Computed values

Crystal, Symmetry, System, measured, Theory, Remark, Result
Na8Zr18N27, P-3m1, -, -, DFT (r2SCAN), -, E_f -1.57 eV/atom
Ni3Sn4 on β-Ga2O3(100), -, -, -, DFT (r2SCAN), -, interfacial energy 1.28 J/m^2
Ca₂GeTe₂F₂, P4̄m2, -, -, DFT (r2SCAN), -, calculated smallest valence-to-conduction band gap at the same k-point 1.782 eV
ScIn₃S₆, R3, T/K = 600, -, DFT (r2SCAN), -, phonon thermal conductivity in the a direction inside one 100 nm grain 1.1 W/m·K; intragranular κ_lat along the b axis (grain size 100 nm) 1.1 W/m·K; lattice thermal conductivity κL of an individual 100 nm crystallite along the c axis 1.2 W/m·K
TaCr₂, Fd3̄m, -, -, PBEsol with spin–orbit coupling, -, plasma frequency ωp 3.7 eV; ⟨v_F²⟩^(1/2) 0.24 ×10⁶ m/s; D(EF) including both spins 1.20 per eV per atom; electron-phonon coupling parameter λep 0.78; transport e-ph coupling strength (λtr) 0.78; phonon energy ħω where cumulative λtr(ω) reaches λtr/2 24 meV
Au₂HgSiS₂Se₂, Fmm2, in the Ag₂HgSiS₂Se₂ lattice, -, HISS+SOC, -, calculated smallest valence-to-conduction band gap at the same k-point 0.823 eV
amorphous 50HfO₂–31ZrO₂–19SiO₂ (mol%), -, -, -, r²SCAN with HSE06's shift, a learned potential made the glass, calculated Tauc bandgap Eg 5.41 eV; real part of the refractive index at 633 nm 2.033
PdGeSeS₂, C2/m, "F_S defect, Wyckoff position 4i (0.13, 0, 0.96)", -, r²SCAN+rVV10 with HSE06 band edges, -, transition level ε(+/0) measured from the VBM 1.15 eV; transition level ε(+/0) measured down from the CBM 0.89 eV; transition level ε(0/-) measured from the VBM 1.32 eV; transition level ε(0/-) measured down from the CBM 0.73 eV
CuScGeTe3, Cmcm, -, -, r²SCAN+rVV10, -, reflectivity (450 nm) 49 %; reflectivity (550 nm) 51 %; reflectivity (633 nm) 50 %; reflectivity (650 nm) 50 %
yellow-phase CsSnI₃, Pnma, -, -, BEEF-vdW, -, calculated band-gap energy 2.19 eV
Mo₂Ga₂C, P6₃/mmc, "Pd_Mo defect, 1/16 substitution", -, MACE-MPA-0 (machine-learned potential), -, substitution energy E_sub 0.75 eV
PdGaO2, P63/mmc, -, -, DFT (r2SCAN), -, density ρ 7.66 g/cm^3; formation energy ΔEcp relative to the most competing phases 22 meV atom⁻¹; cohesive energy of the solid 4.58 eV/atom; density of states at the Fermi level 0.11 per eV per atom
cotunnite-type CaH₂, Pnma, -, volume = 11.98 Å³/atom (diffraction), PBE0, -, volume per atom 11.8 Å³/atom
BaICl, Pnma, -, -, r²SCAN+rVV10, -, DOS effective mass md* of the conduction band 0.51 mₑ; effective density of states in the conduction band at room temperature 9.2e+18 cm^-3; energy of the next conduction band above the lowest one 0.60 eV; hole mass 1.5 mₑ; mdh* 1.6 mₑ; effective density of states in the valence band at room temperature 5.2e+19 cm^-3
LaY2In3Te6, C2/m, -, -, r²SCAN with spin–orbit coupling, "The undoped crystal's own electrons and holes change the coefficient by 10 μV/K or more up to 10¹⁸ per cm³ at 300 K, up to 10¹⁹ at 600 K and up to 10¹⁹ at 900 K, and the second set's often at heavier doping and lower temperature too. Those values hang on the gap, and on giving electrons and holes the same relaxation time. r2SCAN usually makes a gap too narrow. HSE06 gives these bands a gap of 0.28 eV", lowest principal conductivity over scattering time at room temperature without doping 0.075 ×10¹⁸ per Ω m s; lowest principal conductivity over scattering time at 600 K without doping 1.0 ×10¹⁸ per Ω m s; lowest principal conductivity over scattering time at 900 K without doping 2.8 ×10¹⁸ per Ω m s
Mg₃MnO₂(BO₃)₂, C2/m, T/K = 300, -, r²SCAN+U, -, frequency at 50% cumulative lattice thermal conductivity for 100 nm grains 166 cm^-1; frequency at 90% cumulative lattice thermal conductivity for 100 nm grains 320 cm^-1
NiCd, Fd3̄m, -, -, DFT (r2SCAN), -, ratio of absorption cross-section to particle volume for a small sphere suspended in water at wavelengths of 400 to 700 nm 18 μm²/μm³; ratio of absorption cross-section to particle volume for a small sphere suspended in water at wavelengths of 700 to 1350 nm 4.4 μm²/μm³
Ta5B6, Cmmm, -, volume = 10.61 Å³/atom (diffraction), DFT (r2SCAN), -, volume per atom 10.6 Å³/atom
AlGeO₂, R3̄m, (011̄8)-oriented surface, -, DFT (r2SCAN), -, "Ead (intact H₂, r2SCAN) -0.06 eV"
TlYCl₄, C2/c, -, -, r²SCAN with spin–orbit coupling, -, r2SCAN gap with SOC 4.21 eV
BaSrSe₂O₈, R3̄, -, -, HISS+SOC, -, lowest optical phonon frequency at Γ (imaginary shown as negative) 45.46 cm^-1
LiNiIrF6, P42nm, 193Ir Mössbauer spectrum, -, DFT (r2SCAN), -, iridium isomer shift referenced to metallic iridium -3.11 mm/s
Ag₂MnSnBr₆, R3̄, -, -, r²SCAN+U+rVV10, -, E_above_hull 43 meV atom⁻¹; density ρ 5.13 g/cm^3; formation energy per atom including spin-orbit coupling -0.752 eV/atom
GdTbAg₂Te₄, Cmm2, -, -, r²SCAN+rVV10, -, E(VB) − E(VB−1) in the spin channel of the valence-band maximum 0.16 eV